Calculated properties

Task: estimate the r2SCAN+rVV10 result for the Os (0001)/N-terminated TaN (0001) (tungsten carbide type) interface.
Answer: interfacial cleavage energy 3.87 J/m², work of adhesion W_ad (at most 2γ_metal) 3.87 J/m², Young's contact angle 86 degrees and interfacial spacing d 1.59 Å

Task: estimate the r2SCAN+rVV10 result for Ca2ZnBiSb (space group Cmc21).
Answer: CBM effective mass 0.32 m₀

Task: estimate the r2SCAN result for A15 V3Al (remark: doubtful).
Answer: lowest q = 0 optical phonon frequency ν_opt (minus sign if imaginary) 61.60 cm-1

Task: estimate the r2SCAN result for Nb2V3W2 (space group C2/m).
Answer: CIELAB lightness L* 81, CIELAB a* (+ red, − green) 0.00, b* (CIELAB color) 3 and chroma in the CIE L*a*b* colour space 3

In experiments on Mg2TiO4 (Fd-3m), the density is 3.52 g/cm³ (single crystal, synthetic octahedral crystals, specific gravity).
Task: estimate the r2SCAN result for normal spinel dimagnesium titanate (space group Fd-3m).
Answer: crystal density 3.62 g/cm^3, energy above the convex hull of competing phases 0 meV/atom and E_coh 5.95 eV atom⁻¹

Task: estimate the HSE06 result for CaNb3O8 (space group Cm).
Answer: CBM effective mass 1.30 m₀

Task: estimate the r2SCAN+rVV10 result for C10H16CoN2O4S4 (space group P21/c).
Answer: net magnetization 0.091 T

Q: What does r2SCAN+rVV10 give for In2AlP3 (space group P-3m1) ((0001) in-plane biaxial strain of -3%, no out-of-plane cell relaxation)?
A: The N(E) within ~0.2 eV of E_F is 0.407 states/eV per atom, the strain energy per atom is 25.00 meV/atom and the average of the two in-plane principal stresses (tension taken as positive) is -7.521 GPa.

Q: What does r2SCAN give for PtSn on amorphous HfO2 (remark: a learned potential made the glass)?
A: The work function Φ of the detached electrode is 4.34 eV and the work of adhesion W_ad for rigid separation is 0.583 J/m².

Q: What does r2SCAN+U shifted to the HSE06 gap give for PbMnIrO6 (space group P-31c)?
A: The theoretical energy difference ΔE (absorption onset minus band gap) is 0.38 eV, the E_onset (direct absorption, α = 10/μm) is 1.35 eV and the theoretical maximum power conversion efficiency of a 0.5 μm thick solar cell from direct absorption is 17.0 %.

Task: estimate the r2SCAN result for Mg14ZnSn (space group Amm2).
Answer: E_f -0.01 eV atom⁻¹

Q: What does r2SCAN+rVV10 give for C20H32Ag2N6O6P2 (space group P-1)?
A: The C11 is 55.6 GPa, the C12 is 17.2 GPa, the C13 is 18.1 GPa, the C22 is 33.1 GPa, the C23 is 16.5 GPa and the C33 is 19.4 GPa.

Task: estimate the r2SCAN+U result for Na2MnO2 (space group C2/c).
Answer: CBM effective mass 0.41 m₀

Task: estimate the HSE06+SOC result for the interface of InP0.875Sb0.125 with GaSb, coherently strained to (110)-oriented GaSb.
Answer: band offset CBM(GaSb) − CBM(InP0.875Sb0.125) 0.687 eV, band offset VBM(InP0.875Sb0.125) − VBM(GaSb) -0.683 eV, theoretical band gap of InP0.875Sb0.125 0.589 eV and theoretical band gap of GaSb 0.593 eV

Task: estimate the r2SCAN result for Ca5Pt2Ge (space group I4/mcm).
Answer: d_NN(Pt–Pt) 2.69 Å, NN Ca–Pt separation 2.95 Å and NN Ca–Ge separation 3.24 Å

Measurements on CsI3 (Pnma) find a formation enthalpy of -361.9 kJ/mol (298.15 K, National Bureau of Standards evaluation of measurements).
Task: estimate the r2SCAN+rVV10 result for caesium triiodide (CsI3) (space group Pnma).
Answer: E_f -0.95 eV atom⁻¹

Task: estimate the r2SCAN result for Y2Cr4Al3C3 (space group C2/c).
Answer: ρλ product along the least favorable axis 58.5 ×10⁻¹⁶ Ω m²

Q: What does r2SCAN give for Sc3Au4Si2 (space group C2/m)?
A: The Re(ε) at 633 nm is 3.3 and the absorptive part ε_2 of the complex permittivity for 633 nm light is 16.

Q: What does HSE06 give for the (001) surface of ScNbIr2Sb2 (space group Pmn21) (ending in half a plane of Ir over Ir and NbSb, from the bulk band edges)?
A: The surface ionisation energy is 4.24 eV.

Task: estimate the HSE06 result for CoPt2Sn (space group P4/mmm) (in the RhPt2Sn lattice) (remark: doubtful: the run may have ended in a false, metastable or unconverged electronic or spin state).
Answer: magnetization M 0.45 μB/atom

Q: What does r2SCAN give for trisodium antimonate (Na3SbO4) (space group I-43m)?
A: The CBM effective mass is 0.41 m₀.

Task: estimate the r2SCAN shifted to the HSE06 gap+SOC result for LaBiS3 (space group P21/m).
Answer: n(589 nm) at 21° from the a axis 3.62, n(589 nm) at 25° from c 3.78 and b-axis refractive index at 589 nm 3.82

Task: estimate the r2SCAN+rVV10 with HSE06 band edges result for cubic SiC2N4 (110) on an orthorhombic Sc2S3 (001) substrate.
Answer: band offset VBM(SiC2N4) − VBM(Sc2S3) -1.29 eV and band offset CBM(SiC2N4) − CBM(Sc2S3) 2.34 eV

Task: estimate the r2SCAN result for Sc5MgGa3 (space group P63/mcm) (remark: metallic, and in good metals electrons carry most of the heat).
Answer: B/G 1.45, compressional wave velocity 5.84 km s⁻¹, sound velocity v_T (shear mode) 3.50 km s⁻¹, average sound velocity 3.87 km s⁻¹, Debye temperature (Θ_D) 425 K and minimum lattice thermal conductivity 0.97 W/mK